Computed values

ErCl3 (C2/m) by LDA -> formation energy -2.49 eV per atom; vs expt.: formation enthalpy -998.7 kJ/mol, or -2.588 eV/atom (298 K)
SnCu₂Te₃ (No. 44) by HSE06 (remark: doubtful: it includes the strain energy of another functional's geometry) -> formation energy -0.25 eV per atom; vs expt.: SnCu2Te3 (phase not stated): formation enthalpy -118.7 kJ/mol (298 K, EMF)
neodymium hexaboride (No. 221) by vdW-DF3-opt2 -> formation energy -0.49 eV per atom; vs expt.: formation enthalpy -327 kJ/mol (at 298 K)
PdMnTe (No. 62) by r2SCAN -> formation energy -0.41 eV per atom
W₅Ti₄ (No. 164) by PET-OMat-S (machine-learned potential) -> formation energy 0.02 eV per atom
Al₂Pt₇CaBa₂ (No. 166) by r2SCAN -> formation energy -1.00 eV per atom
Zn₃Ba₄F₁₄ (No. 189) by r2SCAN -> formation energy -3.50 eV per atom
GaFe₃O₆ (No. 146) by HSE06 -> formation energy -1.78 eV per atom
AlCaAsO (No. 186) by AM05 (remark: doubtful: it includes the strain energy of another functional's geometry) -> formation energy -1.80 eV per atom
W₂CoLi₂O₈ (No. 2) by r2SCAN+U -> formation energy -2.19 eV per atom
Tl2PuBr2Cl4 (C2/m) by r2SCAN+U -> formation energy -1.59 eV per atom
strontium iron niobate (No. 225) by HSE06 (remark: not the ground state) -> formation energy -2.74 eV per atom
MoIr₂O₆ (No. 136) by r2SCAN -> formation energy -1.34 eV per atom
CuRhTi₆ (No. 139) by r2SCAN -> formation energy -0.25 eV per atom
CaIn6Sn (P4/mmm) by r2SCAN -> formation energy -0.16 eV per atom
Al₂Ru₃Nb (No. 65) by PBEsol -> formation energy -0.62 eV per atom
SnInAu₁₀ (No. 12) by r2SCAN -> formation energy -0.04 eV per atom
Co₃VSe₄ (No. 215) by BEEF-vdW -> formation energy -0.30 eV per atom
SnAuPd₄ (No. 12) by r2SCAN -> formation energy -0.34 eV per atom
La6NbO12 (R-3) by r2SCAN+rVV10 -> formation energy -3.53 eV per atom
MgCaOS (No. 186) by RPA@r2SCAN (remark: doubtful: it includes the strain energy of another functional's geometry) -> formation energy -2.55 eV per atom
orthorhombic yttrium orthoferrite (No. 62) by HSE06 (remark: doubtful: it includes the strain energy of another functional's geometry) -> formation energy -2.57 eV per atom
Cu₃TiHf (No. 99), 1/1 superlattice by LDA (remark: doubtful: it includes the strain energy of another functional's geometry) -> formation energy -0.12 eV per atom
ScSrAs (No. 129) by r2SCAN+SOC (remark: doubtful: it includes the strain energy of another functional's geometry) -> formation energy -1.06 eV per atom